r²SCAN+rVV10 shifted to the HSE06 gap run on triclinic C₁₈H₂₄CuN₆O₁₀ in #2 finished: direct absorption onset at α = 1 μm⁻¹ = 5.15 eV, calculated absorption threshold measured from the band-gap energy = 1.39 eV, direct absorption onset at α = 10 μm⁻¹ = 5.64 eV, α_dir(589 nm) = 0.00 per μm, limiting efficiency of a 0.5-micrometre-thick solar cell based on the direct absorption spectrum = 0.0 %
r²SCAN+rVV10 run on orthorhombic Au₂O₇Se₂ in #32 finished: pressure coefficient of the band gap dE_g/dP = 15.9 meV/GPa, calculated volumetric deformation potential of the energy gap = -0.58 eV, calculated V(∂Eg^dir/∂V) = -0.54 eV, bulk modulus −V(∂P/∂V) = 36.7 GPa
r²SCAN+rVV10 run on formic acid (CH2O2) in Pna21 finished: mean net atomic charge of C from Bader analysis = 1.67 e, mean net atomic charge of H from Bader analysis = 0.40 e, mean net atomic charge of O from Bader analysis = -1.24 e
r²SCAN run on Ni2InAs in Pbcm finished: N_3d(EF) of Ni in states/(eV·Ni atom) = 0.63, N_5s(EF) of In in states/(eV·In atom) = 0.062, N_5p(EF) of In in states/(eV·In atom) = 0.35, N_4s(EF) of As in states/(eV·As atom) = 0.048, N_4p(EF) of As in states/(eV·As atom) = 0.41
r²SCAN+U+rVV10 run on trigonal VSnTlBr₆ in #149 finished: largest on-site spin moment (sphere-integrated) = 2.39 Bohr magnetons
r²SCAN run on tetragonal GaFe₈ in #139 finished: total magnetic moment per atom = 2.32 μ_B/atom
r²SCAN with HSE06 band edges run on AlGaAs₂(110) contacted by ZrSi₂ (remark: this method failed a lab check: a barrier's change between two contacts on one III–V crystal; this method failed a lab check: a barrier's change between two nitrides or other such compounds on Si or Ge) finished: n-type barrier height = 0.81 eV, p-type barrier height = 0.93 eV
r²SCAN run on thiospinel Cr₂ZnS₄, calculated at 600 K finished: cubic anharmonic force as a percentage of the harmonic force at classical thermal displacements = 22, four-phonon scattering as a percentage of all scattering of heat-carrying phonons = 9, tunnelling contribution as a percentage of thermal conductivity = 3
r²SCAN run on TaFeNiPt in Pmmm finished: principal component of the electric field gradient at the tantalum site = -4.45 ×10²¹ V/m², magnitude of the Ta quadrupole coupling constant = 341 MHz, highest zero-field quadrupole resonance frequency of the Ta nuclei = 72.8 MHz, principal component of the electric field gradient at the iron site = 3.08 ×10²¹ V/m², η of the EFG at Fe = 0.03
HSE06 run on Ti3NiRh2 in P4/mmm finished: bulk modulus B = 197 GPa
r²SCAN run on cubic IrCo₇ in #225 finished: ε′(633 nm) = -8.8, ε2 at 633 nm = 25
r²SCAN+rVV10 run on tetragonal SnMgLi₂Se₄(101) surface in #82 (remark: may be polar) finished: surface energy = 0.59 J m-2
r²SCAN run on tetragonal CuPdHf₄ in #123 (remark: metallic, and in good metals electrons carry most of the heat) finished: electronic part of the thermal conductivity at 300 K derived from the electrical resistivity via the W–F law = 23 W/(m K), B/G = 2.64, longitudinal speed of sound = 3.96 km s⁻¹, transverse wave speed cT = 1.99 km s⁻¹, average speed of sound = 2.23 km s⁻¹, Debye temperature = 249 K, amorphous limit of the lattice thermal conductivity = 0.62 W/(m K)
r²SCAN+rVV10 run on cubic CdRuSc₂ in #225 finished: theoretical density = 6.83 g/cm³, energy relative to the most stable decomposition products = 122 meV/atom, cohesive energy of the solid = 4.53 eV per atom, Fermi-level density of states = 0.49 per eV per atom
r²SCAN run on orthorhombic Zn₂NiZr in #59 finished: elastic shear modulus = 48.2 GPa, elastic modulus (E) = 129 GPa, Poisson's coefficient ν = 0.34, theoretical density = 7.67 g/cm³, bulk modulus −V(∂P/∂V) = 130 GPa, universal elastic anisotropy index = 0.77
r²SCAN+SOC run on orthorhombic GaZnNi₁₄ in #38 finished: magneto-crystalline anisotropy energy density K_MCA = 0.25 MJ/m³, κ (magnetic hardness) = 0.99, theoretical maximum energy product = 65 kJ/m³, magnetic polarization J (spin only) = 0.57 T
HSE06 run on rhombohedral Zn₂HgMg₂Se₅ in #160 finished: calculated energy band gap = 1.50 eV
r²SCAN run on cubic C in #227 finished: electron effective mass m* = 0.39 m₀; vs expt.: electron mass 0.386 m_e (diamond, single crystal, conductivity, time-resolved cyclotron resonance)
PET-OMAD-S (machine-learned potential) run on orthorhombic CdPb₃Te₄ in #47, (001) in-plane biaxial strain of +2%, no out-of-plane cell relaxation (remark: without LO-TO splitting) finished: maximum zone-center phonon frequency (no LO-TO splitting) = 108 cm-1
MS1 run on rhombohedral Cd₂Pb₂S₃Se in #160 finished: calculated energy band gap = 0.94 eV
r²SCAN run on orthorhombic BiPt₄La₆ in #63 finished: net spin magnetisation including spin-orbit coupling = 0.67 μB per formula unit
r²SCAN with HSE06 band edges run on rock-salt BaO in Fm-3m, interstitial O, in the growth that favours it most (remark: further charges may be stable) finished: E_f(q = 0, EF = E_VBM) = 0.78 eV, E_f(q = -1, EF = E_VBM) = 3.53 eV, E_f(q = -2, EF = E_VBM) = 5.18 eV
r²SCAN shifted to the HSE06 gap run on Ag3BiO3 in I41 finished: calculated absorption threshold measured from the band-gap energy = 0.08 eV, direct absorption onset at α = 10 μm⁻¹ = 3.14 eV, α_dir(589 nm) = 0.00 per μm, limiting efficiency of a 0.5-micrometre-thick solar cell based on the direct absorption spectrum = 8.5 %
r²SCAN run on cubic GaPdRhZr in #216 finished: interband ε2 at 3 eV = 20, interband ε2 at 5 eV = 13
r²SCAN run on tetragonal NiCoLaSi₂ in #119 finished: Co magnetic moment = 1.23 Bohr magnetons, Ni magnetic moment = 0.32 Bohr magnetons
r²SCAN run on Y3Pt12Ga in P4/mmm finished: average interband dielectric loss factor ε″ over the 800–2500 nm band = 34
HSE06 run on SrSbAsO6 in P312 finished: calculated smallest direct band-gap energy Eg,dir = 5.20 eV, calculated band-gap energy (incl. SOC) = 5.05 eV, calculated Eg^dir (with SOC) = 5.19 eV
r²SCAN+rVV10 run on Ca(111)–Ti₂N(110) (anti-rutile type) interface finished: work of separation = 1.83 J m-2, work of adhesion (capped at twice the metal surface energy) = 1.12 J m-2, θc = 0 deg, interface spacing = 2.08 Å
r²SCAN+rVV10 run on tetragonal Bi₃Ba₇O₂ in #139 finished: spectral reflectance R(λ) at 450 nm = 33 %, spectral reflectance R(λ) at 550 nm = 34 %, spectral reflectance R(λ) at 633 nm = 30 %, spectral reflectance R(λ) at 650 nm = 30 %
r²SCAN run on orthorhombic Zn₅PdSc₆ in #65 finished: colour parameter L* = 73, redness (a*) = 1, CIE b* = 3, CIE 1976 a,b chroma = 3
HSE06+SOC run on NaMgH3 in Pnma, electrons finished: maximum power factor divided by relaxation time at 300 K = 13 ×10¹⁰ W/(m K² s), maximum power factor divided by relaxation time at 600 K = 44 ×10¹⁰ W/(m K² s), maximum power factor divided by relaxation time at 900 K = 79 ×10¹⁰ W/(m K² s)
PET-OMAD-S (machine-learned potential) run on tetragonal NbNO in #109 finished: volume = 13.0 A^3/atom; vs expt.: NbNO (P21/c): volume 10.65 Å³/atom (diffraction)